DFT results

crystal & space group & system & expt. & method & remark & volume [Å³ per atom] \\
\hline
GaSeI & #29 & - & - & r2SCAN+rVV10 & - & 31.9 \\
NbS & #187 & +2% biaxial strain in the (10-10) plane & unstrained NbS (P-6m2): volume 15.55 Å³/atom (diffraction) & BEEF-vdW & - & 16.1 \\
Pt$_3$Ni$_3$Sc$_2$ & #47 & - & - & r2SCAN & - & 14.2 \\
Ba3O2(O2) & I4/mmm & - & - & r2SCAN & - & 19.7 \\
Ni$_7$Cr & #187 & - & - & r2SCAN & - & 10.9 \\
PdRh$_5$Sc$_6$ & #71 & - & - & r2SCAN & - & 16.8 \\
Tl2HgGe2Cl6 & P-1 & - & - & r2SCAN+rVV10 & - & 29.0 \\
AuKFrSb & #11 & - & - & r2SCAN+rVV10 & - & 37.5 \\
NbSeS & #156 & 3 + 3 superlattice & - & rev-vdW-DF2 & - & 20.3 \\
Al$_3$CuLu$_2$ & #156 & - & - & HSE06 & - & 19.7 \\
HfSrTeO$_6$ & #163 & - & - & r2SCAN & - & 14.7 \\
NiPtSr$_2$O$_6$ & #148 & -1.5% biaxial strain in the (11-20) plane & - & SevenNet-l3i5 (machine-learned potential) & - & 12.6 \\
AgRh$_2$La$_2$ & #10 & +2.4% biaxial strain in the (001) plane & - & HSE12s & - & 24.5 \\
Co$_5$Sc$_2$B$_4$ & #69 & - & - & r2SCAN & - & 10.3 \\
Sn$_2$Cu$_2$YCa & #164 & - & - & r2SCAN & - & 22.5 \\
SnAlRu$_2$ & #123 & - & - & r2SCAN & - & 14.9 \\
MoWCo8Pt2 & Pmn21 & 2 + 2 superlattice & - & EAM (force field) & - & 12.6 \\
CuCl$_3$ & #12 & - & - & r2SCAN+D3(BJ) & not the ground state & 21.8 \\
Ga$_2$Au$_5$Ca & #71 & - & - & SevenNet-0 (machine-learned potential) & - & 20.2 \\
ZB InP & - & - & volume 25.41 Å³/atom (diffraction) & r2SCAN & - & 25.7 \\
InGa3N4 & I-42m & - & - & r2SCAN+D3(BJ) & - & 12.2 \\
ZnCd$_2$ & #12 & - & - & HSE06 & - & 20.3 \\
Cd2Zn2SeTe3 & R3m & - & - & PBEsol & - & 29.5 \\
Cs3ICl6 & Pbam & - & - & r2SCAN+rVV10 & - & 35.4 \\
Sc$_5$Te$_8$ & #12 & - & - & r2SCAN+rVV10 & - & 30.1 \\
Heusler SnCuNi$_2$ & - & - & volume 13.05 Å³/atom (diffraction) & r2SCAN & - & 12.9 \\
α-SrSiO$_3$ & - & - & volume 14.92 Å³/atom (293 K, diffraction) & r2SCANh & - & 14.8 \\
Y3RuAu2 & P4/mmm & - & - & PBEsol & - & 21.2 \\
Ni$_3$B$_2$ & #127 & at 6 GPa & - & PET-OMat-S (machine-learned potential) & - & 8.3 \\
NaInBiH & P63mc & - & - & PET-MAD-S 1.6 (machine-learned potential) & - & 25.8 \\
Bi$_2$ScHf$_3$As$_2$ & #156 & - & - & optB88-vdW & - & 23.2 \\
Ir$_2$SrP$_2$ & #154 & - & - & r2SCAN+rVV10 & - & 18.4 \\